Calculations on VSe (space group P6$_3$/mmc) with HSE06 (remark: not the ground state) yield a largest spin moment on one atom of 2.738 μB.
As measured, unstrained Ba2MnTeO6 (Fm-3m) has an ordered moment of 4.34 μB (for Mn, 2.1 K, neutron powder diffraction). Calculations on Ba2MnTeO6 (space group Fm-3m) (+1.5% biaxial strain in the (001) plane) with HSE06 (remark: not the ground state) yield a largest spin moment on one atom of 4.402 μB, an energy relative to the unstrained cell of 3.510 meV/atom and a mean in-plane stress, positive in tension of 2.606 GPa.
Calculations on PbSc$_2$RuO$_6$ (space group R3) with HISS yield a largest spin moment on one atom of 1.389 μB.
Calculations on Tm2Si2O7 (space group C2/m) with PBEsol (remark: not the ground state) yield a largest spin moment on one atom of 1.856 μB.
With HLE17, we obtain for MgVBr$_4$ (space group P2/m) a largest spin moment on one atom of 2.817 μB.
With HISS, we obtain for MoS2 (space group R-3m) (on the lattice of HfS2) a largest spin moment on one atom of 2.018 μB.
Calculations on Rb$_2$MgMnF$_6$ (space group P4/mmm) with rSCAN (remark: not the ground state) yield a largest spin moment on one atom of 4.617 μB.
Calculations on LaCr$_2$AlO$_6$ (space group R3) with r²SCAN+rVV10 (remark: not the ground state) yield a largest spin moment on one atom of 2.543 μB.
With PBEsol, we obtain for MnBAsO (space group Pmc21) (at 6 GPa) a largest spin moment on one atom of 3.164 μB.
In experiments on CrI3 (R-3), the ordered moment is 3 μB (for Cr, 4 K, neutron powder diffraction). With rVV10, we obtain for CrI$_3$ (space group P-31m) a largest spin moment on one atom of 3.015 μB.
With PBEsol, we obtain for CrPt$_6$Cu (space group Fm-3m) a largest spin moment on one atom of 2.384 μB, a Poisson's ratio (Hill average) of 0.316, a longitudinal speed of sound in a polycrystal of 4.665 km/s, a transverse speed of sound in a polycrystal of 2.421 km/s and an elastic Debye temperature of 332.9 K.
Experiment gives unstrained NiMoO4 (C2/m) an ordered moment of 1.62 μB (for Ni, 1.5 K, neutron powder diffraction). Calculations on wolframite-type NiMoO$_4$ (space group P2/c) (-3% biaxial strain parallel to (001), zero out-of-plane strain) with PBEsol+U (remark: not the ground state) yield a largest spin moment on one atom of 1.659 μB.